Calculated properties

CuNb$_5$ (Cmmm) was studied in PET-OMat-S (machine-learned potential) (remark: without LO-TO splitting), where its highest optical phonon frequency at Γ equals 214 cm-1. Within GGA-PBEsol, TaRuGe (P-6m2) (remark: without LO-TO splitting) is found to have a highest optical phonon frequency at Γ of 278 cm-1. Within r2SCAN+rVV10, NaLiPb$_2$Br$_6$ (R3) (remark: without LO-TO splitting) is found to have a highest optical phonon frequency at Γ of 212 cm-1. Within PET-MAD-S 1.6 (machine-learned potential), Ti$_3$Nb$_2$V$_2$N$_7$ (R3m) (remark: without LO-TO splitting) is found to have a highest optical phonon frequency at Γ of 616 cm-1. HfSnS$_4$ (P2/m) was studied in r2SCAN+rVV10 (remark: without LO-TO splitting), where its highest optical phonon frequency at Γ equals 334 cm-1. Within HSE06 hybrid DFT, Ni2B (I4/mcm) (+1% biaxial strain in the (001) plane) (remark: without LO-TO splitting) is found to have a highest optical phonon frequency at Γ of 442 cm-1. Zr$_6$RuIn$_2$ (P-62m) was studied in SevenNet-l3i5 (machine-learned potential) (remark: without LO-TO splitting), where its highest optical phonon frequency at Γ equals 167 cm-1. Within r2SCAN meta-GGA, Cs$_3$H$_2$F (Immm) (remark: without LO-TO splitting) is found to have a highest optical phonon frequency at Γ of 612 cm-1. When CO2 (alpha-CO2 (cubic), Pa-3) is measured, the highest zone-centre phonon is 2344 cm⁻¹ (film, 65 K, infrared transmission spectroscopy). CO$_2$ (R-3c) (under 1 GPa pressure) was studied in r2SCAN+D3(BJ) (remark: without LO-TO splitting), where its highest optical phonon frequency at Γ equals 2415 cm-1. Ru$_2$NiAl$_3$ (P-3m1) ((0001) in-plane biaxial strain of +4.5%, no out-of-plane cell relaxation) was studied in r2SCAN meta-GGA (remark: without LO-TO splitting), where its highest optical phonon frequency at Γ equals 343 cm-1. V$_4$SiTe$_8$ (F-43m) was studied in PET-OMat-S (machine-learned potential) (remark: without LO-TO splitting), where its highest optical phonon frequency at Γ equals 288 cm-1. Within PBEsol+D3(BJ)-ATM, vacancy-ordered double perovskite Cs$_2$ZrBr$_6$ (remark: without LO-TO splitting) is found to have a highest optical phonon frequency at Γ of 230 cm-1. Li3Sc3Ag3Al2Ga (Imm2) (+1% biaxial strain in the (001) plane) was studied in PET-MAD-S 1.6 (machine-learned potential) (remark: without LO-TO splitting), where its highest optical phonon frequency at Γ equals 385 cm-1. Sr$_3$BrCl$_5$ (Amm2) was studied in GGA-PBEsol (remark: without LO-TO splitting), where its highest optical phonon frequency at Γ equals 216 cm-1. ScTiZr$_6$Cu$_4$ (I4mm) ((001) in-plane biaxial strain of +2.4%, no out-of-plane cell relaxation) was studied in SevenNet-l3i5 (machine-learned potential) (remark: without LO-TO splitting), where its highest optical phonon frequency at Γ equals 184 cm-1. Within DFT-LDA, BaGa (R-3m) (remark: without LO-TO splitting) is found to have a highest optical phonon frequency at Γ of 223 cm-1. BaAgScSe2S (Cmcm) was studied in r2SCAN meta-GGA (remark: without LO-TO splitting), where its highest optical phonon frequency at Γ equals 282 cm-1. Within r2SCAN+rVV10, C$_7$H$_7$MnN$_7$O (Cc) (remark: without LO-TO splitting) is found to have a highest optical phonon frequency at Γ of 3221 cm-1. In the lab, YF3 (Pnma) shows a highest zone-centre phonon of 514 cm⁻¹ (295 K, polarized Raman). Within r2SCAN meta-GGA, YF$_3$ (P6$_3$cm) (remark: has imaginary modes; without LO-TO splitting) is found to have a highest optical phonon frequency at Γ of 484 cm-1. Within r2SCAN meta-GGA, In$_4$GaP$_3$As$_2$ (Imm2) (remark: without LO-TO splitting) is found to have a highest optical phonon frequency at Γ of 334 cm-1. Within GGA-PBEsol, Hg$_3$S$_2$Te (P3m1) (remark: without LO-TO splitting) is found to have a highest optical phonon frequency at Γ of 268 cm-1. Na$_2$CaGe (Fm-3m) was studied in GGA-PBEsol (remark: without LO-TO splitting), where its highest optical phonon frequency at Γ equals 198 cm-1. In4Cd3 (R-3m) was studied in PET-OMat-S (machine-learned potential) (remark: doubtful: it relaxed to a cell whose proportions differ from the given one's by over 8%; without LO-TO splitting), where its highest optical phonon frequency at Γ equals 102 cm-1. Within GGA-PBEsol, NiCu$_6$Zn (P4/mmm) (remark: without LO-TO splitting) is found to have a highest optical phonon frequency at Γ of 260 cm-1. Mg$_2$RuIn (Imm2) was studied in GGA-PBEsol (remark: without LO-TO splitting), where its highest optical phonon frequency at Γ equals 314 cm-1. Mg2HgZnTe4 (Pmm2) was studied in N12 (remark: without LO-TO splitting), where its highest optical phonon frequency at Γ equals 255 cm-1. LiZrIrSi (F-43m) was studied in GGA-PBEsol (remark: without LO-TO splitting), where its highest optical phonon frequency at Γ equals 428 cm-1. Li$_2$TcF$_6$ (P-3m1) was studied in PET-MAD-S 1.6 (machine-learned potential) (remark: without LO-TO splitting), where its highest optical phonon frequency at Γ equals 635 cm-1. Within GGA-PBEsol, ordered PbGe$_{0.5}$Sn$_{0.5}$ (P-4m2) (remark: without LO-TO splitting) is found to have a highest optical phonon frequency at Γ of 173 cm-1. Pb$_2$SiGe$_2$ (Cm) (at the lattice parameters of Sn$_2$SiGe$_2$) was studied in r2SCAN meta-GGA (remark: without LO-TO splitting), where its highest optical phonon frequency at Γ equals 390 cm-1. Cu$_2$(AsO$_4$)Cl (P2$_1$/m) was studied in r2SCAN meta-GGA (remark: without LO-TO splitting), where its highest optical phonon frequency at Γ equals 934 cm-1. Sc$_4$Ga$_3$N$_7$ (R3m) (at the lattice parameters of Sc$_4$In$_3$N$_7$) was studied in r2SCAN meta-GGA (remark: without LO-TO splitting), where its highest optical phonon frequency at Γ equals 603 cm-1.